DFT results

Q: What does DFT (r2SCAN) give for Ca3Ag2Zn in P4/mmm?
A: The DOS at the Fermi level is 0.79 per eV per atom.

Q: What does DFT (r2SCAN) give for Ba5(PO4)3Br in P63/m?
A: The effective hole mass parallel to the ab plane is 14 m₀ and the hole effective mass along the c axis is 4.8 m₀.

Task: estimate the DFT (r2SCAN) result for Ni4Ta2O9 in P-3c1.
Answer: theoretical density 7.82 g/cc, ΔE vs. competing phases 19 meV per atom and cohesive energy per atom 6.05 eV atom⁻¹

Q: What does DFT (r2SCAN) give for La2Pd4As3Te in P-4m2?
A: The L* is 72, the a* is 1, the colour coordinate b* is -2 and the CIELAB chroma C* is 3.

Task: estimate the DFT (r2SCAN) result for RhAgIn2 in P4/mmm.
Answer: Rh 4d PDOS at E_F (states/eV/Rh atom) 1.01, Ag 4d PDOS at E_F (states/eV/Ag atom) 0.054, In 5s PDOS at E_F (states/eV/In atom) 0.16 and In 5p PDOS at E_F (states/eV/In atom) 0.28

Q: What does r2SCAN + spin-orbit coupling give for negative charge carriers (e⁻) in tetragonal Rb3PdH5 in P4/mbm, #127?
A: The maximum PF/τ at 300 K is 20 ×10¹⁰ W/(m K² s), the maximum PF/τ at 600 K is 37 ×10¹⁰ W/(m K² s) and the maximum PF/τ at 900 K is 41 ×10¹⁰ W/(m K² s).

Task: estimate the r2SCAN + spin-orbit coupling result for Na2LiCrBr6 in R3.
Answer: net spin magnetization 0.13 T

Task: estimate the DFT (r2SCAN) result for orthorhombic La3CuO in Pnma, #62 (spin-orbit: if heavy).
Answer: ρ(300 K) for 8 nm × 8 nm wire (r2SCAN, SOC-corrected where applicable) 151.6 μΩ cm

Q: What does DFT (r2SCAN) give for tetragonal Sc5AgIn4 in P4/mmm, #123?
A: The DOS at the Fermi level is 0.61 per eV per atom.

Task: estimate the DFT (r2SCAN) result for hexagonal ordered MnSb0.25As0.75 in P-6m2, #187.
Answer: E_f -0.37 eV atom⁻¹

Q: What does hybrid DFT (HSE06) give for the (100) surface plane of double perovskite CaFeTi2O6 (3 O termination above O, from the bulk band edges)?
A: The surface ionization energy is 5.70 eV.

Q: What does r2SCAN+rVV10 with HSE06 band edges give for an As self-interstitial (As_{i}) in cubic ordered AlSb0.25As0.75 in P-43m, #215 (growth conditions giving the lowest defect formation energy)?
A: The E_f(q = +1, E_F = E_VBM) is 2.91 eV, the E_f(q = 0, E_F = E_VBM) is 3.85 eV and the E_f(q = -1, E_F = E_VBM) is 4.80 eV.

Q: What does DFT (r2SCAN) give for monoclinic Ba2Ru3O8 in C2/m, #12?
A: The elastic constant C46 is 3.4 GPa.

Task: estimate the hybrid DFT (HSE06) result for trigonal Sc3URe8 in P3m1, #156.
Answer: DOS within ~0.4 eV of E_F 0.554 states/eV per atom, spin polarisation near the Fermi level -7.80 % and maximum site-projected spin moment 1.867 Bohr magnetons

Task: estimate the r2SCAN + spin-orbit coupling result for positive charge carriers (holes) in tetragonal AgMg2AlSe4 in I-42m, #121.
Answer: maximum PF/τ at 300 K 24 ×10¹⁰ W/(m K² s), maximum PF/τ at 600 K 30 ×10¹⁰ W/(m K² s) and maximum PF/τ at 900 K 34 ×10¹⁰ W/(m K² s)

Task: estimate the DFT (r2SCAN) result for orthorhombic ZrTiSn in Pnma, #62.
Answer: magnetization M 0.38 μB/atom

Task: estimate the HSE06 + spin-orbit coupling result for negative charge carriers (e⁻) in orthorhombic BaLaAuSe2S in Cmcm, #63.
Answer: 900 K Seebeck coefficient when doped to 1e+18 carriers per cubic centimeter -627 μV/K, 900 K Seebeck coefficient when doped to 1e+19 carriers per cubic centimeter -430 μV/K, 900 K Seebeck coefficient when doped to 1e+20 carriers per cubic centimeter -240 μV/K and 900 K Seebeck coefficient when doped to 1e+21 carriers per cubic centimeter -89 μV/K

Q: What does PET-OMat-S (machine-learned potential) give for tetragonal AlYPd2 in P4/mmm, #123?
A: The frequency of the lowest Γ-point optical mode (negative values denote imaginary frequencies) is 90.21 cm-1.

Task: estimate the r2SCAN with HSE06 band edges result for substitutional Al on the Ge site (AlGe) in monoclinic Sr5Ge2N6 in C2/c, #15 (equilibrated with the crystal's decomposition phases).
Answer: E_f(q = +2, E_F = E_VBM) 0.70 eV and E_f(q = -1, E_F = E_VBM) 1.80 eV

Q: What does DFT (r2SCAN) give for BaLaON in Pmc21?
A: The convex hull distance ΔE_hull is 101 meV per atom, the cohesive energy per atom is 5.44 eV atom⁻¹ and the theoretical density is 5.25 g/cc.

Q: What does DFT (r2SCAN) give for rhombohedral NaMg(CO3)2 in R-3, #148?
A: The first-neighbor distance r(C–O) is 1.28 angstrom, the first-neighbor distance r(Mg–O) is 2.08 angstrom and the first-neighbor distance r(Na–O) is 2.40 angstrom.

Task: estimate the DFT (r2SCAN) result for a vacancy–Hf defect pair (VY–HfY) in C-type Y2O3 (remark: the host may rearrange around Hf_Y–v_Y(+1)).
Answer: metastable charge-state transition level (+1/0) referenced to the VBM 1.03 eV

Task: estimate the hybrid DFT (HSE06) result for InAl2BSb4 in P3m1.
Answer: calculated energy gap 0.00 eV

Task: estimate the hybrid DFT (HSE06) result for monoclinic Tl2Hg3Se4 in C2/c, #15.
Answer: calculated energy gap 1.77 eV
In experiments on it, the optical gap is 1.57 eV (at an unstated temperature).

Task: estimate the r2SCAN+rVV10 result for monoclinic CeAgI4 in P2/m, #10.
Answer: Ce magnetic moment 1.01 Bohr magnetons

Q: What does DFT (r2SCAN) give for orthorhombic Y3RuCu in Pmmn, #59?
A: The unsigned quadrupole coupling constant (QCC) of Cu is 21.0 MHz and the highest pure quadrupole resonance frequency of copper is 10.5 MHz.

Task: estimate the r2SCAN, harmonic result for MnP-type PdGe in Pnma, #62 (element: Pd).
Answer: min ω_opt(Γ) (r2SCAN, < 0 if imaginary) 85 cm-1, r2SCAN frequency of the highest-lying Γ phonon before the LO-TO correction 236 cm-1, r2SCAN frequency of the softest cell-doubling mode (imaginary shown as negative) 57 cm-1, r2SCAN most negative phonon frequency (0 if no imaginary modes) 0 cm-1, highest r2SCAN phonon frequency 236 cm-1 and average phonon frequency (r2SCAN) 146 cm-1

Task: estimate the DFT (r2SCAN) result for the (11-20) surface of TiNb3CN3 in R3m (6.2 Å film).
Answer: workfunction 3.50 eV

Q: What does DFT (r2SCAN) give for orthorhombic WMoRuPt in Pmmm, #47?
A: The elastic constant C11 is 445 GPa, the elastic constant C12 is 277 GPa, the elastic constant C13 is 220 GPa, the elastic constant C22 is 450 GPa, the elastic constant C23 is 215 GPa and the elastic constant C33 is 516 GPa.

Task: estimate the SevenNet-l3i5+D3(BJ) (machine-learned potential) result for trigonal BaSbAsO6 in P312, #149 (pressurized to 8 GPa).
Answer: volume per atom 13.9 Å3/atom

Task: estimate the r2SCAN+U result for monoclinic BaNi3FeO8 in C2/m, #12 (temperature: 600 K).
Answer: κ_L 6.4 W/(m·K), isotopically pure lattice thermal conductivity 6.4 W/(m·K), lattice thermal conductivity at a crystallite size of 100 nm 5.3 W/(m·K), lattice contribution to the thermal diffusivity 2.3 mm²/s, isochoric heat capacity per unit volume 2.74 MJ/(m³ K) and heat-capacity-weighted mean anharmonic linewidth relative to frequency (%) 2.1

Q: What does r2SCAN with HSE06 band edges give for C on O's site in RbNbO3 in P4mm (site 2c at 0.5 0 0.6)?
A: The no. of unpaired electrons for defect charge -2 is 0.00.